DFT results

Compound  Space group  System  experiment  Theory  Remark  Result
Sc2RhIr  P4/mmm  -  -  r²SCAN  -  heat of formation -1.10 eV per atom
In2Ga3PSb4  R3m  (11-20) face, 4.3 Å film  -  HSE12s+SOC  doubtful: it includes the strain energy of another functional's geometry  surface energy 0.33 J/m2
PbPa2NpO8  I-4m2  -  -  r²SCAN  -  volume per atom 13.7 Å3/atom
C10H13ClN2O4S  C2/m  -  -  r2SCAN+rVV10 shifted to the HSE06 gap  -  lowest photon energy with direct absorption coefficient α_dir ≥ 1 μm⁻¹ 4.10 eV; calculated absorption edge offset above E_g 0.00 eV; lowest photon energy with direct absorption coefficient α_dir ≥ 10 μm⁻¹ 4.77 eV; direct optical absorption coefficient α at λ = 589 nm 0.00 per μm; ideal solar cell efficiency η (thickness L = 0.5 μm, direct absorption) 0.0 %
ZrMnPt6  P4/mmm  (112) face  -  r²SCAN  -  vacuum work function 5.05 eV
K2Cr2HAsO10  P3221  -  K2Cr2HAsO10 (P32): volume 15.62 Å³/atom (294 K, diffraction)  r²SCAN  -  volume per atom 15.2 Å3/atom
CuAu-type CuInTe2  -  -  -  r2SCAN+rVV10 and r2SCAN  -  highest electromechanical coupling k² in the thickness-shear mode 0.1 %; maximum e_31,f 0.05 C/m²; energy-harvesting figure of merit FOM_max 0 GPa
CoRh2Ir  I4/mmm  -  -  r²SCAN  -  ε_2^inter(0.5 eV) 192; ε_2^inter(0.75 eV) 137; ε_2^inter(1 eV) 110; ε_2^inter(1.25 eV) 91; ε_2^inter(1.5 eV) 65; ε_2^inter(2 eV) 39
Mn6Co5Ge  Cmmm  -  -  r2SCAN, from the Fermi surface  -  average plasma frequency 3.12 eV
CeAgSb2  P4/nmm  -  -  r2SCAN+rVV10  -  ⟨q_Bader⟩(Ce) 1.49 e; ⟨q_Bader⟩(Ag) -0.16 e; ⟨q_Bader⟩(Sb) -0.66 e
Au  Fm-3m  -  shear modulus 27 GPa (approximate value), Young's modulus 79 GPa, Poisson's ratio 0.44 (annealed), C11 192.3 GPa (fcc, 300 K), C12 157 GPa (fcc)  vdW-DF-cx  -  isotropic modulus of rigidity 23.7 GPa; E_iso 67.8 GPa; ν_iso 0.433; elastic constant C11 186 GPa; elastic constant C12 161 GPa; elastic constant C13 161 GPa
Li2Ni3AsO8  R-3  -  -  r2SCAN+U  -  energy above the convex hull 23 meV/atom; calculated density 4.87 g/cm3
Ba8In8O19  Cm  C dopant on an O site, site 4b at 0.28 0.39 0.22, in the growth that favours it most  -  r2SCAN with HSE06 band edges  -  defect formation energy at the valence band maximum (q = +1) 2.90 eV; defect formation energy at the valence band maximum (q = 0) 4.86 eV; defect formation energy at the valence band maximum (q = -1) 7.12 eV
Ru2FeAl  Fm-3m  -0.8% biaxial strain in the (110) plane  -  TM  not the ground state  DOS within ~0.2 eV of E_F 0.644 states/eV per atom; average band velocity magnitude at E_F 3.239 10⁵ m/s; spin polarisation near the Fermi level 72.28 %; largest on-site spin moment 2.657 Bohr magnetons
RbHP2O6  C2/c  -  -  r²SCAN  -  volume per atom 14.7 Å3/atom
ScCo2B2C  I4/mmm  -  -  r²SCAN  -  free-carrier plasma frequency 3.04 eV; Fermi velocity v_F (rms) 3.26 ×10⁵ m/s; figure of merit ρ_0λ 18.0 ×10⁻¹⁶ Ω m²; minimum plasma frequency 1.97 eV; highest plasma frequency ω_p in any direction 3.45 eV; electrical resistivity times electron mean free path (ρ·λ) for transport along the best axis 13.7 ×10⁻¹⁶ Ω m²
Au8Zn2Al  C2/m  -  -  HISS  -  calculated E_g 0.00 eV
MnRuAs4  P2/m  -  -  HSE06  -  magnetization M 0.40 μB/atom
Cu (001)–MoO2 (100) (tugarinovite type) interface  -  -  -  r2SCAN+rVV10  -  work of separation 1.60 J/m2; work of adhesion (lesser of the work of separation and twice the metal surface energy) 1.60 J/m2; wetting angle 102 deg; equilibrium interface separation d_eq 1.71 Å
Al2S2ICl  Cm  -  -  r2SCAN+rVV10  -  energy above the convex hull 46 meV/atom; crystal binding energy relative to isolated atoms 3.97 eV per atom; calculated density 2.82 g/cm3; energy of formation including the spin-orbit interaction -1.233 eV per atom
MnAg2  C2/m  -  -  AM05  -  DOS within ~0.2 eV of E_F 0.561 states/eV per atom; largest on-site spin moment 4.114 Bohr magnetons
Sr4RuO6  R-3c  (10-11) surface, ending in O over 2 Sr, from the bulk band edges  -  HSE06  -  surface ionization energy 2.73 eV
Sr3Th3UN8  R-3m  -  -  r²SCAN  -  volume per atom 18.7 Å3/atom
PbZrO3  Pba2  holes  -  r2SCAN+SOC  -  thermoelectric power (TEP) at 900 K with doping of 1e+18 per cubic centimetre 720 μV/K; thermoelectric power (TEP) at 900 K with doping of 1e+19 per cubic centimetre 522 μV/K; thermoelectric power (TEP) at 900 K with doping of 1e+20 per cubic centimetre 326 μV/K; thermoelectric power (TEP) at 900 K with doping of 1e+21 per cubic centimetre 143 μV/K
quartz (SiO2)  P3221  complex formed by Cu in an interstitial position and a B dopant on a Si site  -  PBE0  -  E(0/1+) - E_VBM 3.08 eV
ZrCoB4  Pbam  -  -  r²SCAN  -  compression modulus 263 GPa
kesterite Cu2ZnGeS4  -  -1.5% biaxial strain in the (110) plane  -  MACE-MPA-0+D3(BJ) (machine-learned potential)  -  minimum optical phonon frequency ω_min at the Γ point (imaginary modes negative) 71.52 cm-1
CdHg2SeTe2  P3m1  -  -  Stillinger-Weber (force field)  without LO-TO splitting  ω_max(Γ) 204 cm-1
CaCo2SiP  I4mm  -  -  PBEsol+DMFT  -  largest local d moment surviving at long times in the paramagnet 0.164 Bohr magnetons; largest instantaneous d-shell moment m_inst 1.362 Bohr magnetons; m*/m_band 1.315
NbNi  P21/m  -  -  r²SCAN  without LO-TO splitting  ω_max(Γ) 253 cm-1
Sr4Zr3TiO12  P4/mmm  at 2 GPa  -  PBEsol  -  volume per atom 13.4 Å3/atom
amorphous Si15Ge12Se73  -  -  -  r2SCAN+rVV10  a learned potential made the glass  constant-volume specific heat (harmonic approximation, 500 K) 0.342 J/(g K); constant-volume specific heat (harmonic approximation, 600 K) 0.345 J/(g K)